Computed values

orthorhombic NaScSi2O6 (Pbcn) was studied in r2SCAN, where its volume equals 11.4 A^3/atom. In the lab, NaScSi2O6 (C2/c) shows a volume of 11.38 Å³/atom (298 K, diffraction).
Within rVV10, a 2D sheet of monoclinic ZrSSe (Cm) (thickness 1 layer) is found to have a cleavage energy E_cl of 0.37 J m-2.
tetragonal Bi2O2Se (I4/mmm) (under biaxial strain of +2.25% in the (001) plane, other dimensions fixed) was studied in PBE (remark: doubtful: the gap is so narrow that the bands may be inverted), where its effective mass of electrons equals 0.15 m₀. As measured, unstrained Bi2O2Se (tetragonal anti-ThCr2Si2 type, I4/mmm) has an electron mass of 0.17 m_e (single crystal, in the basal plane, Shubnikov-de Haas).
Within r²SCAN+rVV10, tetragonal CsLi2BAs2 (I4/mmm) is found to have a mass density of 3.56 g/cc and an atomization energy per atom of 3.26 eV/atom.
Within r2SCAN, cubic HfZn (Pm-3m) is found to have a bulk modulus B_0 of 126 GPa.
NiFeS2 (Pccm) was studied in r²SCAN+rVV10, where its net spin moment equals 0.00 μB/atom.
cubic Y3InC (Pm-3m) was studied in r2SCAN, where its volume equals 23.8 A^3/atom.
10^16.75 cm⁻³ P-doped ZnTe from growth at 700 °C and anion share 0.4 was studied in HSE (33% exact exchange) defect energies in mass action (remark: in holes, at the solubility limit), where its log10 of the doping limit in cm⁻³ equals 18.64.